Computed values

Compound  Space group  System  Theory  Remark  Result  expt.
amorphous O66.67Zr33.33  -  niobium substitutional on zirconium, mean over sites  HSE06  this method failed its lab check; a learned potential made the glass  effective U for charge state 0 0.73 eV  -
Mn2HF3  C2/m  -  r²SCAN+U  -  net spin moment 0.0 μB/atom  -
Ti6Ga2C  Fm-3m  -  r2SCAN  -  3d-projected electron count per Ti site in the occupied bands 2.9; E_F-referenced center of mass of the occupied Ti 3d partial DOS -1.74 eV; 4s-projected electron count per Ga site in the occupied bands 1.2; E_F-referenced center of mass of the occupied Ga 4s partial DOS -7.01 eV; 4p-projected electron count per Ga site in the occupied bands 2.8; E_F-referenced center of mass of the occupied Ga 4p partial DOS -2.50 eV  -
Ba3HfTi2O9  P-3m1  -  HISS+SOC  -  calculated energy gap 4.4 eV  -
Hf2Ni3IrSi4  P-4m2  -  r2SCAN  -  Drude plasma energy ħΩ_p 3.42 eV; square root of the mean-square Fermi velocity 4.55 ×10⁵ m/s; bulk resistivity × electron mean free path 21.9 ×10⁻¹⁶ Ω m²; lowest plasma frequency ω_p 3.30 eV; maximum plasma energy ħω_p 3.65 eV; product of bulk resistivity and mean free path (ρ_0λ) along the optimal axis 21.5 ×10⁻¹⁶ Ω m²  -
SrH2SnO2BrCl  Cm  -  MACE-MPA-0 (machine-learned potential)  without LO-TO splitting  maximum zone-center phonon frequency (no LO-TO splitting) 3579 1/cm  -
TiCrRu4Ir2  Cmmm  -  LDA  -  DOS near E_F (about ±0.4 eV) 0.998 states/eV per atom  -
CuCoGaO4  Imma  -  r²SCAN+U and HSE06  -  wavenumber ν̃ of the most intense IR line 405 1/cm; highest infrared intensity among the vibrational modes 1061 km/mol; combined IR intensity of all vibrational modes 3766 km/mol; ω_LO,max 664 1/cm  -
Mn2CoSn  F-43m  -1% biaxial strain in the (111) plane  WC  doubtful: the run may have ended in a false, metastable or unconverged electronic or spin state  net spin moment 1.9 μB/atom  unstrained Mn2CoSn (F-43m): saturation moment per atom = 0.745 μB (polycrystal, 5 K, SQUID)
Cu4CoS4  I-42m  -  r2SCAN  -  D(E_F) 0.12 per eV per atom  -
Cs2NiP2S6  P21/c  -  r²SCAN+rVV10  -  ΔH_f -0.9 eV per atom  -
Hf2ZrGe3  Pnma  -  r2SCAN  -  G-modulus 73 GPa; elastic modulus 185 GPa  -
olivine-type Ca2SiSe4  -  -  r²SCAN+rVV10  -  Ca-projected mean phonon frequency 173 1/cm; Si-projected mean phonon frequency 367 1/cm; Se-projected mean phonon frequency 136 1/cm  -
SrWMnP2  I-4m2  -  r2SCAN  -  product of resistivity and electron mean free path along the least favourable axis 34.0 ×10⁻¹⁶ Ω m²; current spin polarization -38 %  -
double perovskite Ca2MgWO6  -  vacant oxygen site, site 4e at 0.26 0.72 0.45  r²SCAN with HSE06 band edges  further charges may be stable  FWHM at room temperature of the luminescence from hole capture by a centre of charge +1 0.70 eV  -
Sr4RhAu  P4/mmm  -  r2SCAN  -  hyperbolic bandwidth 0.00 eV; mean imaginary part of the interband dielectric function from 800 to 2500 nm 29  -